First-principles data

With r2SCAN+rVV10, we obtain for C19H11F3FeO4 (P-1) an energy above hull of 298 meV/atom, a cohesive energy of 5.38 eV/atom and a density of 1.71 g/cm³.
Calculations on Hf2SnS3Se3 (P3m1) with B3LYP+SOC yield a calculated band gap of 1.08 eV.
Calculations on molybdenum ditelluride (MoTe2) (P-6m2) with r2SCAN+rVV10 shifted to the HSE06 gap yield a refractive index at 589 nm (across c) of 5.32 and a refractive index at 589 nm (along c) of 3.89. Measurements on MoTe2 (2H, P63/mmc) find a refractive index of 4.9 (single crystal, in the basal plane, 77 K, long-wavelength limit, n-type) and a refractive index of 3.3 (at 1550 nm, along c, spectroscopic ellipsometry).
Calculations on Ti3Pd2In3 (P-62m) with r²SCAN yield a bulk modulus of 119 GPa.
Calculations on BaY2Ag3 (P4/mmm) with r²SCAN yield a resistivity from phonons at 300 K (in the basal plane) of 22.74 μΩ cm, a resistivity from phonons at 300 K (along c) of 71.51 μΩ cm, an electron-phonon coupling constant λ of 0.407 and an electrons' mean free path at 300 K of 5.392 nm.
Calculations on conduction electrons in Te2SeO7 (Pmn2_1) with HSE06 + SOC yield a Seebeck coefficient at 900 K (doping 1e+18 per cm³) of -771 μV/K, a Seebeck coefficient at 900 K (doping 1e+19 per cm³) of -572 μV/K, a Seebeck coefficient at 900 K (doping 1e+20 per cm³) of -374 μV/K and a Seebeck coefficient at 900 K (doping 1e+21 per cm³) of -178 μV/K.
With r²SCAN, we obtain for Sc2Pd4Zn3 (C2/m) a states at the Fermi level per eV per atom of its element (Sc 3d) of 0.66, a states at the Fermi level per eV per atom of its element (Pd 4d) of 0.11 and a states at the Fermi level per eV per atom of its element (Zn 3d) of 0.006.
Calculations on Sn-site Sb (SbSn) in MgIn2SnAs4 (I-42m) with r2SCAN+rVV10 with HSE06 band edges yield a transition level above valence band (+1/0) of 0.91 eV and a transition level below conduction band (+1/0) of 0.01 eV.
With PET-OMat-S (machine-learned potential), we obtain for B20 cobalt monogermanide (+1.5% biaxial strain in the (111) plane, other dimensions held) an energy relative to the unstrained cell of 5.714 meV/atom and a mean in-plane stress, positive in tension of 4.708 GPa.
Calculations on Fr2NaRh3F12 (R-3m) with r²SCAN yield a field gradient Vzz (Fr) of -2.01 ×10²¹ V/m², a field gradient's asymmetry (Fr) of 0.00, a field gradient Vzz (Na) of -0.005 ×10²¹ V/m², a field gradient's asymmetry (Na) of 0.00, a quadrupole coupling size (Na) of 0.013 MHz and a highest NQR line (Na) of 0.007 MHz.
Calculations on Mn4Au2CN (P-3m1) with r²SCAN yield a shear modulus of 65.6 GPa, a Young's modulus of 169 GPa, a Poisson ratio of 0.29, a density of 10.4 g/cm³, a hydrostatic bulk modulus of 132 GPa and a universal anisotropy index of 0.02.
Calculations on V2W4O17 (C2/m) with r2SCANh yield a volume of 13.8 Å³/atom.
Calculations on Mg2FeV3O11 (P-1) with r2SCAN+U shifted to the HSE06 gap yield a refractive index at long wavelengths of 2.08, an electronic permittivity of 4.34, a refractive index at 589 nm of 2.16, a birefringence at long wavelengths of 0.063, a birefringence at 589 nm of 0.072 and a Abbe number of 18.
With r²SCAN, we obtain for CaLa6Mg5 (Cmmm) a reflectance (450 nm) of 57 %, a reflectance (550 nm) of 59 %, a reflectance (633 nm) of 65 % and a reflectance (650 nm) of 66 %.
Calculations on AlGeI (Cmcm) with HSE yield a calculated layer band gap of 1.08 eV.
Calculations on ordered CGe0.5Si2.5 (Pmm2) with PET-OMat-S (machine-learned potential) yield a highest zone-centre vibration of the computed cell of 794.2 cm⁻¹.
Calculations on barium hexafluorotitanate (11-20) with a tantalum diarsenide (20-1) overlayer with r2SCAN+rVV10 with HSE06 band edges (remark: this method failed a lab check: a barrier's change between two metals on one substrate) yield an electron barrier of 0.618 eV and a hole barrier of 6.02 eV.
With r2SCAN+rVV10 with HSE06 band edges, we obtain for antisite Ge on the P sublattice (GeP) in Sr2AlGeP (P2_1/m) an emission width at 300 K (hole capture at charge -1) of 0.23 eV.
With r2SCAN+rVV10, we obtain for Fm-3m Cu(111) on R-3m KLaTe2(0001) (remark: this method failed a lab check: work of separation) a work of separation of 0.32 J/m².
Calculations on TlRbLa2O4 (P-6m2) (on the lattice of CsRbLa2O4) with DSH yield a calculated band gap of 3.62 eV.
Calculations on a vacant O site (VO) in double perovskite Ba2DySbO6 with r2SCAN with HSE06 band edges (remark: further charges may be stable) yield a unpaired electrons (charge +2) of 0.00, a unpaired electrons (charge +1) of 1 and a unpaired electrons (charge 0) of 0.00.
Calculations on SnPbScI7 (Cm) with HSEsol yield a calculated smallest direct gap of 2.543 eV.
With r2SCAN+rVV10, we obtain for SiN0.786 glass (density 2.608 g/cm³) (remark: a learned potential made the glass) a Cahill-Pohl minimum thermal conductivity at 300 K of 1.4 W/(m K), a Cahill-Pohl minimum thermal conductivity at high temperature of 1.9 W/(m K), a longitudinal speed of sound of 8.92 km/s and a transverse speed of sound of 5.24 km/s.
Calculations on CoSiO3 (Pbca) with r2SCAN+U and HSE06 yield a highest polar longitudinal frequency of 1113 cm-1.